Calculations on amorphous As$_{20}$Sb$_{20}$Se$_{60}$ with r²SCAN+rVV10 (remark: a learned potential made the glass; its conductivities tend to be high) yield a glass-limit thermal conductivity at 300 K from Cahill's formula of 0.26 W/(m K), a Cahill–Pohl κ$_{min}$ in the high-temperature limit of 0.27 W/(m K), a longitudinal acoustic velocity of 2.22 km s⁻¹ and a transverse sound velocity v$_t$ of 1.17 km s⁻¹.
With MACE-MPA-0 (machine-learned potential), we obtain for Ca2MgS3 in Immm (remark: without LO-TO splitting) a highest-frequency Γ mode without LO–TO splitting of 259 cm^-1.
As measured, GeCu2O4 (I41/amd) has an ordered moment of 0.89 μB (for Cu, 2 K, neutron powder diffraction). Calculations on GeCu2O4 in C2/c with HSE06 yield a computed maximum gap around the Fermi energy of 3.207 eV, a computed energy of the lowest unoccupied state relative to the highest occupied state of 3.207 eV and a largest local spin magnetic moment μ$_{spin}$ of 0.763 μB.
Calculations on trigonal Rb$_2$OsF$_6$ in P$\bar{3}$m1, #164 with r²SCAN yield an energy above the convex hull of 0.0 meV per atom, a cohesive energy E$_c$ of 4.18 eV per atom, a density ρ of 5.36 g/cc and a spin-orbit-corrected formation energy per atom of -2.537 eV per atom.
With r²SCAN, we obtain for a neutral missing germanium atom (VGe) in orthorhombic IrGe in Pnma, #62 (Ge-rich) (remark: ends as Ir on Ge's site beside a vacancy of Ir) an unrelaxed formation energy E$_f$ of 3.47 eV and a variation of the total magnetic moment of 0.0 μB.
With r²SCAN+rVV10, we obtain for the (11-2) surface of La6P3SeS2 in C2/m (ending in La6P3SeS2 over La6P3SeS2) a workfunction of 2.54 eV.
Calculations on AgBi2SbO6 in P-1 with r²SCAN+rVV10 yield a computed direct gap E$_g$^dir of 2.44 eV.
Calculations on a film of cubic Pt(110) on cubic La$_2$Zr$_2$O$_7$(110) with r²SCAN+rVV10 with HSE06 band edges (remark: this method failed a lab check: a barrier's change between two metals on one substrate) yield a Schottky barrier to the conduction band of 2.43 eV and a Schottky barrier to the valence band of 3.12 eV.
With optB86b-vdW, we obtain for RhP2 in Pa-3 an enthalpy of formation of -0.53 eV per atom.
Calculations on Lu$_2$MnSe$_4$ spinel with r²SCAN+rVV10 yield a principal component of the electric field gradient at the lutetium site of 2.11 ×10²¹ V/m², an asymmetry parameter η of the Lu EFG tensor of 0.01, an abs(C$_Q$) for Lu of 178 MHz, a position of the highest-frequency peak in the lutetium NQR spectrum of 38.1 MHz, a principal component of the electric field gradient at the manganese site of 0.007 ×10²¹ V/m² and an asymmetry parameter η of the Mn EFG tensor of 0.36.
Calculations on weberite-type Ag$_2$ZnFeF$_7$ with r²SCAN+U yield an average volume of silver atoms by Bader partitioning of 19.6 Å^3, an average volume of zinc atoms by Bader partitioning of 8.5 Å^3, an average volume of iron atoms by Bader partitioning of 7.1 Å^3 and an average volume of fluorine atoms by Bader partitioning of 13.2 Å^3.
With r²SCAN, we obtain for substitutional iron on the iridium site (FeIr) in post-perovskite calcium iridate (1 in 6) a density of states within about 0.4 eV of the Fermi energy of 0.318 states/eV per atom, a DOS spin polarization near E$_F$ of 15.82 %, a net μ$_{spin}$ per cell of 2.489 μB and a largest local spin magnetic moment μ$_{spin}$ of 3.877 μB.
Calculations on orthorhombic YMg$_4$Ga$_2$ in Cmmm, #65 with r²SCAN yield a minimum Ga–Ga interatomic distance of 2.40 angstrom, a shortest Mg–Ga bond length of 2.74 angstrom and a shortest Y–Ga bond length of 3.26 angstrom.
Calculations on rhombohedral Rb$_3$Y$_3$PuS$_8$ in R$\bar{3}$m, #166 with r²SCAN+rVV10 shifted to the HSE06 gap yield a refractive index in the long-wavelength limit of 2.13, a high-frequency dielectric constant of 4.54, a n at 589 nm of 2.30, a long-wavelength birefringence of 0.178, a double refraction for 589 nm light of 0.316 and a direct-transition absorption onset at α = 1 × 10⁴ cm⁻¹ of 2.20 eV.
With r²SCAN, we obtain for tetragonal Ca$_2$Ni$_4$Ge$_3$Sb in P$\bar{4}$m2, #115 a principal component of the electric field gradient at the calcium site of 0.78 ×10²¹ V/m², an asymmetry parameter η of the Ca EFG tensor of 0.34, an abs(C$_Q$) for Ca of 0.773 MHz, a position of the highest-frequency peak in the calcium NQR spectrum of 0.164 MHz, a principal component of the electric field gradient at the antimony site of -20.0 ×10²¹ V/m² and an asymmetry parameter η of the Sb EFG tensor of 0.00.
With r²SCAN+rVV10, we obtain for triclinic C$_{32}$H$_{34}$B$_2$N$_4$O$_4$ in P$\bar{1}$, #2 a m$_e$* of 2.40 m₀.
With PBEsol, we obtain for tetragonal Co$_5$Ni in P4/mmm, #123 a density ρ of 9.399 g/cc, an average nearest-neighbor distance ⟨d$_{NN}$⟩ of 2.443 angstrom, an a-axis length of 2.448 angstrom, a unit-cell parameter c of 10.41 angstrom and a Co-site bond length averaged over the 12 nearest neighbours of 2.449 angstrom.
Calculations on substitutional magnesium on the yttrium site (MgY) in orthorhombic YScO$_3$ (yttrium scandate) in Ibca, #73 (site 8e at 0 0.25 0.04, in the growth that favours it most) with r²SCAN with HSE06 band edges (remark: further charges may be stable) yield an energy of defect formation with the Fermi level at the gap centre of 0.21 eV.
Calculations on tetragonal Fe$_5$Pt$_4$Au in P4/mmm, #123 with r²SCAN+SOC yield a magnetic anisotropy energy density of 6.33 MJ/m³, a magnetic anisotropy energy (MAE) of 1.1 meV per magnetic atom, a magnetocrystalline anisotropy field μ₀H_A of 11 T, a magnetic hardness parameter κ of 1.96, a theoretical (BH)_max of 412 kJ/m³ and a μ₀M_spin of 1.44 T.
Calculations on orthorhombic SrGdCuTe$_3$ in Cmcm, #63 with r²SCAN+rVV10 yield an effective mass of holes in the a direction of 0.48 m₀, an effective hole mass along the crystallographic c axis of 0.58 m₀ and a b-axis hole mass m$_h$,b of 1.2 m₀.
With r²SCAN, we obtain for monoclinic SrAgNbO$_4$ in Pc, #7 a volume of 14.7 A^3/atom.
With r²SCAN with HSE06 band edges, we obtain for a zinc-on-silicon antisite defect (ZnSi) in wurtzite-kesterite Ag$_2$ZnSiS$_4$ (in the growth that favours it most) a formation energy in the 0 charge state with the Fermi level at the valence band maximum of 2.26 eV and a formation energy in the -2 charge state with the Fermi level at the valence band maximum of 4.07 eV.
Calculations on tetragonal V$_2$Ni$_9$Sn in P4/mmm, #123 with r²SCAN yield an interband contribution to ε$_2$ at 0.5 eV of 52, an interband contribution to ε$_2$ at 0.75 eV of 54, an interband contribution to ε$_2$ at 1 eV of 58, an interband contribution to ε$_2$ at 1.25 eV of 56, an interband contribution to ε$_2$ at 1.5 eV of 57 and an interband contribution to ε$_2$ at 2 eV of 36.
With r²SCAN, we obtain for monoclinic Ca$_8$Ag$_2$Ga in C2/m, #12 a compression modulus of 26 GPa.
Calculations on cubic LiMgIrSn in F$\bar{4}$3m, #216 with revTPSS yield an enthalpy of formation of -0.45 eV per atom.
Calculations on La16Pd15GeSb32 in I-42m with r²SCAN yield a volume of 26.0 A^3/atom.
With r²SCAN+rVV10, we obtain for triclinic C$_{10}$H$_8$CuN$_2$O$_6$PV in P$\bar{1}$, #2 a paramagnetic Curie–Weiss temperature of -11 K.
With r²SCAN, we obtain for La2RuAgZn in P21/m an energy width ΔE of the hyperbolic window of 0.00 eV and a mean interband ε″ (800–2500 nm) of 40.
Calculations on NiCo4S8 in F-43m with r²SCAN (remark: without LO-TO splitting) yield a highest-frequency Γ mode without LO–TO splitting of 380 cm^-1.
With r²SCAN, we obtain for monoclinic Y$_3$Pt$_4$Ga$_2$ in C2/m, #12 a spectral reflectance R(λ) at 450 nm of 45 %, a spectral reflectance R(λ) at 550 nm of 47 %, a spectral reflectance R(λ) at 633 nm of 56 % and a spectral reflectance R(λ) at 650 nm of 57 %.
With r²SCAN+rVV10, we obtain for monoclinic C$_5$H$_{10}$ErNO$_8$ in P2$_1$, #4 an elastic constant C$_{44}$ of 23.4 GPa, an elastic constant C$_{55}$ of 16.6 GPa, an elastic constant C$_{66}$ of 16.2 GPa, an elastic constant C$_{15}$ of -1.8 GPa, an elastic constant C$_{25}$ of 0.4 GPa and an elastic constant C$_{35}$ of -3.2 GPa.
With HSE06, we obtain for interstitial Cl in amorphous GeO2 (mean over sites) (remark: this method missed its lab check; a learned potential made the glass; only 2 of 6 sites gave a value) a vertical transition level (+1 → 0) relative to the valence band maximum of 4.99 eV, an unrelaxed charge transition level, energy below E$_{CBM}$, +1 → 0 in the +1 geometry of 0.23 eV, a vertical transition level (0 → +1) relative to the valence band maximum of -0.21 eV and an unrelaxed charge transition level, energy below E$_{CBM}$, 0 → +1 in the 0 geometry of 5.43 eV.